Task: estimate the r2SCAN+U result for MnSnTeO6 (P321) (remark: the magnetic order is undecided).
Answer: largest atomic moment 4.23 μB, magnetisation 0.18 T and lead of parallel spins over the best other order -4 meV per magnetic atom
Experimentally, MnSnTeO6 (P321) has an ordered moment of 5.1 μB (chiral trigonal, MnSb2O6 type, for Mn, 3 K, neutron powder diffraction) and a saturation moment per atom of 0.5444 μB (chiral trigonal, MnSb2O6 type, powder, 2.5 K, pulsed-field magnetisation).

Task: estimate the r2SCAN result for tetragonal LuFe4Ge2 (P42/mnm).
Answer: density 8.70 g/cm³

Q: What does r2SCAN give for trigonal Sc3ZrCu8 (P3m1)?
A: The absorption of a small sphere in water (400 to 700 nm) is 20 μm²/μm³ and the absorption of a small sphere in water (700 to 1350 nm) is 4.6 μm²/μm³.

Q: What does HSE06 give for Fr4HgAs2 (R-3m)?
A: The calculated least direct gap is 1.18 eV, the calculated band gap with spin-orbit coupling is 0.82 eV and the calculated least direct gap with spin-orbit coupling is 1.04 eV.

Task: estimate the r2SCAN result for a neutral rhodium-on-lanthanum antisite defect in tetragonal LaRhGa (P4/nmm) (calculated in a cell of 24 atoms).
Answer: density of states within about 0.4 eV of the Fermi level 0.635 states/eV per atom

Task: estimate the r2SCAN result for orthorhombic BaPtAuAl5 (011) (Imm2) (top layer a half-occupied layer of Ba, then Al).
Answer: work function 2.60 eV

Q: What does r2SCAN+U give for NaPuSnCl6 (P-31c)?
A: The volume is 29.1 Å³ per atom.

Q: What does r2SCAN+rVV10 give for rhombohedral NaTlIBr (R3m)?
A: The field gradient Vzz (Na) is 0.118 ×10²¹ V/m², the field gradient's asymmetry (Na) is 0.00, the quadrupole coupling size (Na) is 0.297 MHz, the highest NQR line (Na) is 0.149 MHz, the field gradient Vzz (Tl) is -6.87 ×10²¹ V/m² and the field gradient's asymmetry (Tl) is 0.00.

Task: estimate the r2SCAN result for Ca2MgNi4Ge3 (P-4m2).
Answer: electrons per atom (filled shells, Ni 3d) 9.0, band centre from the Fermi level (filled shells, Ni 3d) -1.91 eV, electrons per atom (filled shells, Ge 4s) 1.6, band centre from the Fermi level (filled shells, Ge 4s) -9.03 eV, electrons per atom (filled shells, Ge 4p) 3.5 and band centre from the Fermi level (filled shells, Ge 4p) -3.23 eV

Q: What does r2SCAN give for rhombohedral Nb2AuC (R-3m)?
A: The bulk modulus is 200 GPa.

Q: What does r2SCAN give for Co substituting for Ni in Hf3PdNi2Al3 (P-62m) (16.7% Co)?
A: The lattice constant a is 6.980 Å, the lattice constant c is 3.427 Å, the mean distance from the doped site to its 9 nearest neighbours is 2.663 Å and the change in volume per atom is -0.238 %.

Task: estimate the r2SCAN result for cubic MgRh2Ga (Fm-3m).
Answer: electrons per atom (filled shells, Rh 4d) 8.6, band centre from the Fermi level (filled shells, Rh 4d) -2.24 eV, electrons per atom (filled shells, Ga 4s) 1.2, band centre from the Fermi level (filled shells, Ga 4s) -7.13 eV, electrons per atom (filled shells, Ga 4p) 2.4 and band centre from the Fermi level (filled shells, Ga 4p) -3.53 eV

Q: What does HSE06 give for triclinic Ra(PF6)2 (P1)?
A: The calculated layer band gap is 9.95 eV.

Q: What does r2SCAN give for monoclinic Ta3As (20-1) (C2/c) (top layer Ta, then As)?
A: The tensile surface stress averaged over directions is 3.5 N/m.

Task: estimate the r2SCAN+rVV10 result for tetragonal CsPbI2Cl (P4/mmm).
Answer: energy above hull 56 meV/atom, cohesive energy 2.97 eV/atom, density 4.69 g/cm³ and formation energy with spin-orbit coupling -1.298 eV/atom

Q: What does r2SCAN give for monoclinic Tl2Mn3Te6 (C2/m)?
A: The volume is 30.4 Å³ per atom.

Task: estimate the r2SCAN+U shifted to the HSE06 gap result for trigonal PbNi2F6 (P-31m).
Answer: refractive index at long wavelengths 1.62, electronic permittivity 2.64, refractive index at 589 nm 1.64, birefringence at long wavelengths 0.005, birefringence at 589 nm 0.006 and Abbe number 45

Q: What does HSE06 give for orthorhombic InGa4P2As3 (Imm2) ((001)-plane biaxial strain: -3%)?
A: The calculated smallest direct gap is 1.596 eV, the energy relative to the unstrained cell is 17.03 meV/atom and the mean in-plane stress, positive in tension is -4.035 GPa.

Q: What does HSE06 give for monoclinic KCaCrO4 (P21/m)?
A: The calculated least direct gap is 2.26 eV.

Task: estimate the r2SCAN result for tetragonal Li2InAlTe4 (I-4).
Answer: hole mass (harmonic mean over directions) 0.488 m_e and highest zone-centre vibration of the computed cell 325.3 cm⁻¹

Q: What does r2SCAN+rVV10 give for Tl2Ce2PaS6 (C2/m)?
A: The sizes of spin moments (with spin-orbit coupling, Ce) is 0.99 μB, the sizes of spin moments (with spin-orbit coupling, Pa) is 0.78 μB and the net spin moment (with spin-orbit coupling) is 2.91 μB per formula unit.

Task: estimate the SOGGA result for monoclinic AlNbO4 (C2/m).
Answer: volume 11.7 Å³ per atom

Q: What does r2SCAN give for orthorhombic Y2WO6 (001) (P212121) (top layer O, then O)?
A: The outer atoms move out from slab middle (O) is 0.48 Å.

Task: estimate the r2SCAN result for monoclinic Na2Cu2ZrS4 (C2/m).
Answer: elastic constant (C46) 6.5 GPa